First-principles data

According to HSE, Si6CSn4Ge (P1) has a calculated Eg (direct) of 0.358 eV. When HgWO4 (C2/c) is measured, the density is 9.212 g/cm³ (monoclinic) and the bulk modulus is 72.7 GPa (powder, high-pressure X-ray diffraction to 16 GPa). At the r²SCAN level, HgWO4 (C2/c) shows a modulus of rigidity (G) of 35.8 GPa, a modulus of elasticity of 93.5 GPa, a Poisson's ratio σ of 0.31, a theoretical density of 9.07 g/cm^3, an inverse volume compressibility of 63.0 GPa and an A^U of 1.5. According to r²SCAN, the (110) face of TiPt2Al (P4/mmm) (4.0 Å thick film) has a density of states N(E) averaged over approximately EF ± 0.2 eV of 0.710 states/eV per atom. According to r²SCAN, ScPtAs (F-43m) has a DOS at EF of 0.003 per eV per atom. According to HISS, the (11-20) face of ordered Mg0.25Hg0.75Se0.25Te0.75 (R3m) (9.1 Å thick film) has a surface ionisation energy of 5.9 eV. According to HSE06 with spin–orbit coupling, Cu4Al (P213) has a Seebeck coefficient α at room temperature without doping of 1 μV K⁻¹, a Seebeck coefficient α at 600 K without doping of 3 μV K⁻¹ and a Seebeck coefficient α at 900 K without doping of 3 μV K⁻¹. At the r²SCAN with HSE06 band edges level, the Va_Hf defect in MgHfMoO6 (P42nm) (remark: further charges may be stable) shows a N_unpaired (q = +1) of 1 and a N_unpaired (q = -4) of 0.00. At the r²SCAN level, zircon GdVO4 shows a number of 5d electrons per gadolinium atom in filled states of 1.1, a VBM-referenced center of mass of the occupied Gd 5d partial DOS of -2.50 eV, a number of 4f electrons per gadolinium atom in filled states of 7.1, a VBM-referenced center of mass of the occupied Gd 4f partial DOS of -1.90 eV, a number of 3d electrons per vanadium atom in filled states of 2.9 and a VBM-referenced center of mass of the occupied V 3d partial DOS of -2.95 eV. According to r²SCAN+rVV10 with HSE06 band edges, the Tm_Zn defect in CsTmZnTe3 (Cmcm) (Δμ at the growth limit of lowest defect ΔHf) (remark: further charges may be stable) has an E_form (EF at midgap) of 1.22 eV. At the r²SCAN+rVV10 level, the (111) face of rock-salt EuS (terminated by half a plane of Eu over S) shows a mean of the two principal surface stresses (tension positive) of -0.3 N/m. According to r²SCAN+U, Cs3PbCo2F9 (P-3m1) has a hole effective mass in the ab plane of 24 m_e. At the r²SCAN level, Ag5As (Amm2) shows a DOS at EF of 0.26 per eV per atom. According to r²SCAN, IrCu8 (I4/mmm) has a modulus of rigidity (G) of 57.5 GPa, a modulus of elasticity of 156 GPa, a Poisson's ratio σ of 0.36, a theoretical density of 10.9 g/cm^3, an inverse volume compressibility of 181 GPa and an A^U of 2.4. According to GGA-PBEsol, TiPtCu4 (F-43m) (+1.5% shear strain between [110] and [001]) has a lowest zone-center optical phonon frequency (negative if imaginary) of 75.42 1/cm. According to r²SCAN+rVV10, P-3m1 CaI2(0001) on P63/mmc GaSe(0001) has a work of separation of 0.173 J/m^2, a smallest cross-interface atomic separation of 3.87 Å and an interfacial dipole shift of -0.113 eV. At the r²SCAN level, Ba2Nb5O9 (P4/mmm) shows an average linear coefficient of thermal expansion (CTE) at 1000 K of 8.6 10⁻⁶/K and an average linear coefficient of thermal expansion (CTE) at 1300 K of 8.7 10⁻⁶/K.